First-principles data

NaCdF3 (R3c) by HSE06 → unit cell dimension a 5.768 Å, c lattice constant 15.22 Å, density 4.370 g/cm3, average nearest-neighbour interatomic distance 2.228 Å, min. Na–1NN distance 2.273 Å, maximum first-shell bond length around sodium 2.401 Å
SrAu4Zn6 (P-6m2, hexagonal) by r2SCAN → lightness (L*) 92, CIELAB red-green coordinate a* -1, color parameter b* 2, C* 2
Y2SiO5 (P2_1/c, monoclinic) by r2SCAN → formation energy from the elements -3.64 eV/atom; vs experiment: Y2SiO5 (C2/c): formation enthalpy = -2868 kJ/mol, or -3.716 eV/atom (high-temperature drop solution calorimetry)
Nb4FeGe3 (I4/mcm, tetragonal) by r2SCAN → Vzz at the Nb nucleus 3.59 ×10²¹ V/m², Nb quadrupolar asymmetry parameter ηQ 0.15, magnitude of CQ(Nb) 27.8 MHz, highest NQR transition frequency for Nb 4.63 MHz, Vzz at the Fe nucleus -4.97 ×10²¹ V/m², Fe quadrupolar asymmetry parameter ηQ 0.00
amorphous Hf54Si27Zr19 oxide by r2SCAN+rVV10 (remark: a learned potential made the glass) → minimum thermal conductivity at 300 K (Cahill-Pohl model) 0.88 W/m·K, high-temperature limit of the Cahill-Pohl minimum thermal conductivity 0.97 W/m·K, longitudinal wave velocity 4.67 km s⁻¹, transverse sound speed cT 2.45 km s⁻¹
(210)-oriented Nb4WSi3 surface (I4/mcm, tetragonal) by r2SCAN → specific surface energy 2.61 J m-2
Ti3VGa4 (Pmma, orthorhombic) by r2SCAN → cell volume per atom 15.1 Å^3/atom
CdSe (Pmmn, orthorhombic) by r2SCAN+rVV10 shifted to the HSE06 gap → refractive index along the a axis at 589 nm 2.64, index of refraction for b-polarized light (589 nm) 2.83, refractive index nc at 589 nm 2.66; vs experiment: CdSe (P63mc): refractive index = 2.45 (single crystal, in the basal plane); CdSe (wurtzite, P63mc): refractive index = 2.5 (along c, 298 K, average between LO phonon and gap (n infinity))